Computed values

orthorhombic La4Ge7 (space group C222_1), (100) slab by DFT-r2SCAN => work function 3.55 eV
monoclinic HgCu2GeTeS2Se (space group Cm) by DFT-r2SCAN => calculated band gap 0.17 eV
monoclinic GeIr2O7 (space group P2_1/c) by r2SCAN+rVV10 => ΔEf -1.12 eV per atom
glassy Ta0.62Al0.27Ba0.11O2.065 by r2SCAN+rVV10 (remark: a learned potential made the glass; this method failed its lab check; its conductivities tend to be low) => harmonic Allen-Feldman heat conductivity at 300 K 0.619 W/m-K, thermal diffusivity a (T = 300 K) 0.288 mm²/s
monoclinic NbInBaO5 (space group C2/c) by DFT-r2SCAN (remark: elastically unstable) => elastic stiffness constant C46 27.4 GPa
P63mc CdS(0001)A on R-3c Al2O3(0001) by r2SCAN+rVV10 => closest atomic contact across the interface 2.26 Å
Zr2Si/Si(110) interface, with Hf segregation by DFT-r2SCAN => interfacial energy per unit area (γ_int) 0.38 J/m2
rhombohedral Al2CuBa (space group R-3m), lattice parameters set to BaPtAl2 values by r2SCAN-L => density of states within about 0.2 eV of the Fermi energy 0.775 states/eV per atom, Fermi velocity averaged over the Fermi surface 4.028 10⁵ m/s
YAg3P2S8 (space group C2/c), (001) surface, ending in S over 2 S, P and S, from the bulk band edges by DFT-HSE06 => conduction band minimum below the vacuum level 4.18 eV
cubic AuPtNb6 (space group Pm-3) by DFT-r2SCAN => Drude plasma frequency 3.31 eV, root-mean-square Fermi velocity 2.33 ×10⁵ m/s, λ × ρ0 11.8 ×10⁻¹⁶ Ω m²
CaYPdAu (space group F-43m) by DFT-r2SCAN => volume per atom 22.1 Å^3/atom
triclinic Ag10Si3S11 (space group P-1), sulfur vacancy (V_{S}), atomic position 2i: 0.28, 0.16, 0.61 by DD-RSH-CAM (remark: further charges may be stable) => charge-state transition level (+2/0) referenced to the VBM 0.86 eV, charge-state transition level (+2/0) under the CBM 1.56 eV
orthorhombic MoTa3GeP3 (space group Amm2) by PET-OMAD-S (machine-learned potential) => shear modulus (VRH average) 107.7 GPa, polycrystalline Young's modulus (Hill) 272.4 GPa, νH 0.265, longitudinal acoustic velocity (polycrystalline average) 5.593 km/s, vt (polycrystal) 3.162 km/s, Debye temperature from elastic wave velocities 419.9 K
orthorhombic AuLaO2 (space group Immm) by DFT-r2SCAN => absolute value of eQV_zz/h at the oxygen nucleus 5.89 MHz, max. NQR freq. (O) 1.77 MHz
monoclinic GaSr2SiP (space group P2_1/m) by r2SCAN+rVV10 => vibrational free energy at 50 K 30 meV per atom, vibrational free energy at 100 K 26 meV per atom, vibrational free energy at 200 K 5 meV per atom, vibrational free energy at 298 K -26 meV per atom, vibrational free energy at 600 K -165 meV per atom, vibrational free energy at 1000 K -408 meV per atom
monoclinic Na6Si2Se7 (space group C2/c) by r2SCAN+rVV10 => volume per atom 25.1 Å^3/atom; vs expt.: volume = 25.80 Å³/atom (diffraction)
hexagonal Ni6NbZr (space group P-6m2) by DFT-r2SCAN => shear modulus 86.0 GPa, E 227 GPa, Poisson ratio (ν) 0.32, mass density 8.98 g/cm3, incompressibility K 210 GPa, universal anisotropy factor AU 0.33
trigonal MgGeSe2 (space group P-3m1) by HLE17 => harmonic average of the effective mass of holes over crystal directions 0.998 m₀
hexagonal RhZr6Te2 (space group P-62m) by DFT-r2SCAN => nearest-neighbour Zr–Rh distance 2.67 Å, nearest-neighbour Zr–Te distance 3.00 Å
monoclinic NpLiF5 (space group C2/c) by DFT-HSE06 => calculated Eg (direct) 4.15 eV
triclinic UH12C8O6 (space group P-1) by r2SCAN+rVV10 => elastic stiffness constant C45 -3.1 GPa, elastic stiffness constant C46 -0.4 GPa, elastic stiffness constant C56 -11.0 GPa
orthorhombic IrNiKF6 (space group Imma) by r2SCAN+U => mean net atomic charge of K from Bader analysis 0.94 e, mean net atomic charge of Ni from Bader analysis 1.50 e, mean net atomic charge of Ir from Bader analysis 1.73 e, mean net atomic charge of F from Bader analysis -0.69 e
trigonal PtPdSrO6 (space group P312) by DFT-r2SCAN => electron effective mass m* 3.50 m₀
tetragonal PaCoO4 (space group P4/nbm) by r2SCAN+U => magnetization M 0.00 μ_B/atom